Simulation summary

compound; symmetry; functional; heat capacity at constant pressure at 300 K by HSE06 [J/(mol K)]; experiment
TiVO3; R-3; hybrid HSE06, quasi-harmonic to first order, at constant pressure, with the electrons' part, if any; 94.5; -
DyFeO3; R3c; hybrid HSE06, quasi-harmonic to first order, at constant pressure, with the electrons' part, if any; 100.0; -
beta-MnS; -; hybrid HSE06, quasi-harmonic to first order, at constant pressure, with the electrons' part, if any; 45.6; MnS (Fm-3m): heat capacity 50 J/(mol K) (298.15 K, evaluated table of thermochemical data)